monoclinic Sc2Sb2SeS5 in Pm by rVV10 -> harmonic mean of the directional hole effective masses 0.632 m0, VRH shear modulus G 17.55 GPa, VRH-averaged elastic modulus E 45.47 GPa, highest zone-center phonon frequency of the computed cell 299.6 cm-1, energy relative to the composition-weighted average of ScSbSe3 and ScSbS3 in their P21/m forms -0.310 meV per atom, Poisson's ratio (Hill) 0.295
FeCoRh in I4mm by DFT (r2SCAN) -> ε2 at 3 eV excluding the intraband (Drude) term 23, ε2 at 5 eV excluding the intraband (Drude) term 6.3
Y4SbAs2P in P2/m by r2SCAN+rVV10 -> modulus of rigidity (G) 54.0 GPa, Young's modulus of elasticity 132 GPa, lateral contraction ratio ν 0.22, density 5.41 g/cm³, hydrostatic bulk modulus 80.0 GPa, Ranganathan–Ostoja-Starzewski anisotropy index 0.63
cubic Ni6Y12Sr in Im-3 by DFT (r2SCAN) -> formation energy from the elements -0.2 eV atom⁻¹
tetragonal Pt5TiSi in P4/mmm by DFT (r2SCAN) -> DOS at EF with SOC 0.20 per eV per atom, binding energy per atom relative to free atoms (SOC included) 5.87 eV atom⁻¹
MoWSe2Te2, atomically thin sheet by HISS -> conduction band minimum below the vacuum level 3.7 eV
monoclinic Ti4PbCa3O12 in Pm by DFT (r2SCAN) -> average Bader charge of Ca 1.62 e, average Bader charge of Pb 1.42 e, average Bader charge of Ti 2.33 e, average Bader charge of O -1.30 e
Ti2VTe4 in Cm by DFT (r2SCAN) -> bulk modulus B0 51 GPa
monoclinic Pt3Si in P2_1/m by DFT (r2SCAN) -> formation energy from the elements -0.5 eV atom⁻¹; vs measured: Pt3Si (phase not stated): formation enthalpy -211 kJ/mol (298 K)
La7Ir2Sn2 in Imm2 by DFT (r2SCAN) -> magnetic moment 0.2 μ_B/atom
P63/mmc InSe(0001) on Fm-3m K2Pt(111) by r2SCAN+rVV10 with HSE06 band edges -> valence band offset (InSe relative to K2Pt) -1.35 eV, conduction band offset (InSe relative to K2Pt) -2.05 eV
monoclinic InCu2Sr2 in C2/c by DFT (r2SCAN) -> bandwidth of hyperbolic dispersion 0.00 eV, absorptive part ε2 of the interband dielectric function averaged from 800 to 2500 nm 42
AlF3(0001) (R-3c) deposited on CdF2(111) (Fm-3m), lattice match 2 by r2SCAN+rVV10 with HSE06 band edges -> valence band offset (AlF3 relative to CdF2) -1.39 eV, conduction band offset (AlF3 relative to CdF2) 4.13 eV
monoclinic Al2NiO5 in C2/m by r2SCAN+U -> formation energy from the elements -2.3 eV atom⁻¹
WSb2O6 in P21 by DFT (r2SCAN) -> average phonon frequency of the W atoms 198 cm-1, average phonon frequency of the Sb atoms 155 cm-1, average phonon frequency of the O atoms 437 cm-1
orthorhombic AlGaNP in Pmc2_1 by hybrid DFT (HSE06) -> average volume per atom 15 Å³/atom
monoclinic TiSc2Li2S6 in C2/m by DFT (r2SCAN) -> electron effective mass along a 0.86 m0, electron m* (∥ b) 0.88 m0, me* (⊥ ab) 1.6 m0
tetragonal Cu3Ti2 in P4/nmm, biaxially strained by +3.6% in the (001) plane by DFT (r2SCAN) -> average volume per atom 14 Å³/atom; vs measured: unstrained Cu3Ti2 (P4/nmm): volume 13.67 Å³/atom (diffraction)
Li2AgSb in F-43m by DFT (r2SCAN) (remark: without LO-TO splitting) -> ω_max(Γ) 304 cm-1
trigonal Ag2SrTeSe in P3m1 by r2SCAN and r2SCAN+rVV10 -> frequency of the highest polar LO mode 178 cm-1
trigonal Zr2NaCl6 in P-31m by SevenNet-0 (machine-learned potential) -> lowest ω_opt(Γ) (< 0 if imaginary) -51.50 cm-1
triclinic NbK2Si6O15 in P-1 by hybrid DFT (HSE06) -> calculated electronic band gap 2.4 eV
trigonal Ti2NH in P3m1 by DFT (r2SCAN) -> (ρλ)_max (worst transport axis) 19.6 ×10⁻¹⁶ Ω m²
triclinic AuIBr in P-1 by r2SCAN+rVV10 -> Re εr at 633 nm wavelength 4.3, imaginary part of the dielectric function at 633 nm 3.2